DFT results

HSE06 predicts that Cl2CoF2Na2 (C2/m, no. 12) has a magnitude of the largest Co magnetic moment within atomic spheres of 2.57 Bohr magnetons.
HSE06 predicts that Rb3Li2YF9 (P-3m1) has a magnitude of the largest F magnetic moment within atomic spheres of 0.34 Bohr magnetons.
HSE06 gives Ce4Ga2O4S5 (P1) a magnitude of the largest Ce magnetic moment within atomic spheres of 0.88 Bohr magnetons, a magnitude of the largest Ga magnetic moment within atomic spheres of 0.14 Bohr magnetons and a magnitude of the largest S magnetic moment within atomic spheres of 0.12 Bohr magnetons.
HSE06 gives Rb3Cu2CdCl9 (P-3m1) a magnitude of the largest Cu magnetic moment within atomic spheres of 0.69 Bohr magnetons.
HSE06 gives Ni3OPt (Pm-3m, no. 221) a magnitude of the largest Ni magnetic moment within atomic spheres of 1.16 Bohr magnetons and a magnitude of the largest Pt magnetic moment within atomic spheres of 0.12 Bohr magnetons.
HSE06 predicts that IrO5P (C2/c, no. 15) has a magnitude of the largest Ir magnetic moment within atomic spheres of 0.50 Bohr magnetons and a magnitude of the largest O magnetic moment within atomic spheres of 0.26 Bohr magnetons.
HSE06 predicts that CdCl6RbTi (Cc, no. 9) has a magnitude of the largest Ti magnetic moment within atomic spheres of 0.83 Bohr magnetons.
HSE06 predicts that BeF6HgRb (C2, no. 5) has a magnitude of the largest Hg magnetic moment within atomic spheres of 0.33 Bohr magnetons and a magnitude of the largest F magnetic moment within atomic spheres of 0.18 Bohr magnetons.
HSE06 predicts that AgCuF6Ni (P-31c, no. 163) has a magnitude of the largest Ni magnetic moment within atomic spheres of 1.77 Bohr magnetons, a magnitude of the largest Cu magnetic moment within atomic spheres of 1.19 Bohr magnetons and a magnitude of the largest F magnetic moment within atomic spheres of 0.14 Bohr magnetons.
HSE06 predicts that O6RuSbSn (P4_2nm, no. 102) has a magnitude of the largest Ru magnetic moment within atomic spheres of 0.66 Bohr magnetons.
HSE06 gives lanthanum monosulfide (P6_3/mmc, no. 194) a magnitude of the largest La magnetic moment within atomic spheres of 0.15 Bohr magnetons.
HSE06 predicts that Li5MnOF5 (P-6m2) has a magnitude of the largest Mn magnetic moment within atomic spheres of 3.92 Bohr magnetons.
HSE06 predicts that NiBO3 (R-3c) has a magnitude of the largest Ni magnetic moment within atomic spheres of 1.26 Bohr magnetons.
HSE06 gives CoO6PtY2 (P2_1/c, no. 14) a magnitude of the largest Co magnetic moment within atomic spheres of 2.58 Bohr magnetons.
HSE06 predicts that Ag3NiO8P2 (C2/m, no. 12) has a magnitude of the largest Ni magnetic moment within atomic spheres of 1.75 Bohr magnetons, a magnitude of the largest Ag magnetic moment within atomic spheres of 0.40 Bohr magnetons and a magnitude of the largest O magnetic moment within atomic spheres of 0.11 Bohr magnetons.
HSE06 predicts that La6Ti3O5Se9 (C2/m) has a magnitude of the largest Ti magnetic moment within atomic spheres of 0.64 Bohr magnetons.
HSE06 gives monoclinic sodium nickel oxide a magnitude of the largest Ni magnetic moment within atomic spheres of 0.91 Bohr magnetons and a magnitude of the largest O magnetic moment within atomic spheres of 0.13 Bohr magnetons. Experimentally, it has an ordered moment of 1 μB (monoclinic Jahn-Teller distorted layered structure, powder, for Ni, neutron diffraction).
HSE06 gives PtAuTeO6 (C2/c) a magnitude of the largest Au magnetic moment within atomic spheres of 0.54 Bohr magnetons.
HSE06 gives F5FrNiOTi (Imma, no. 74) a magnitude of the largest Ni magnetic moment within atomic spheres of 1.76 Bohr magnetons.